1. AgGa₅Se₈ [C2]: DFT (r2SCAN) V/N 24.9 A^3/atom
2. K2PbHgO4 [P2/m]: DFT (r2SCAN) V/N 15.9 A^3/atom
3. OF2 [I41/amd], at 1 GPa: PET-OMat-S+D3(BJ) (machine-learned potential) V/N 15.0 A^3/atom
4. Ni₂AuZn [I4/mmm], -0.75% biaxial strain in the (001) plane: DFT-PBEsol V/N 12.6 A^3/atom
5. HfZr₂ [P6/mmm], -0.5% biaxial strain in the (0001) plane: r²SCAN+SOC V/N 22.4 A^3/atom
6. Si₆CSn₄Ge [P1], at 2 GPa: DFT (r2SCAN) V/N 21.9 A^3/atom
7. Ag₂MgGeS₄ [P4̄2m]: DFT (r2SCAN) V/N 22.4 A^3/atom
8. Ga₈AlInAs₂P₈ [C2]: MACE-MPA-0 (machine-learned potential) V/N 22.0 A^3/atom
9. Ba2GaPbN [P21/m]: r²SCAN+rVV10 V/N 29.6 A^3/atom
10. Ba₂CuPdGe₆ [Amm2]: DFT (r2SCAN) V/N 21.5 A^3/atom
11. Ba₃SrN₄Cl₂ [P1]: DFT (r2SCAN) V/N 22.7 A^3/atom
12. Ti₃NiAl₂N [Fd3̄m]: DFT (r2SCAN) V/N 12.9 A^3/atom [observed: volume 13.12 Å³/atom (diffraction)]
13. Re₂AlGaSi₂ [I4̄m2]: DFT (r2SCAN) V/N 13.6 A^3/atom
14. Na2MgHf2S6 [C2/m]: DFT (r2SCAN) V/N 21.7 A^3/atom
15. Ba2YF8 [C2/m]: DFT (r2SCAN) V/N 15.2 A^3/atom
16. Na₂ZnSnCl₆ [R3]: DFT (r2SCAN) V/N 24.9 A^3/atom
17. La₂Ru₃Fe [R3̄m]: DFT-PBEsol V/N 17.8 A^3/atom
18. AgYF4 [P4/mmm]: hybrid DFT (HSE06) V/N 14.5 A^3/atom
19. KAc2CuO5 [P4/mbm]: DFT (r2SCAN) V/N 16.2 A^3/atom
20. SrBiO₂Cl [Cmcm]: DFT (r2SCAN) V/N 20.1 A^3/atom
21. K₄Np₃PuS₈ [R3̄m]: r²SCAN+rVV10 V/N 27.0 A^3/atom
22. Ir₃Rh₂ [I4/mmm]: PET-OMAD-S (machine-learned potential) V/N 13.8 A^3/atom
23. La₂Au₃Al₄Ge [P4̄m2]: DFT (r2SCAN) V/N 20.7 A^3/atom
24. BaRhSb₂ [Cmcm]: DFT (r2SCAN) V/N 27.4 A^3/atom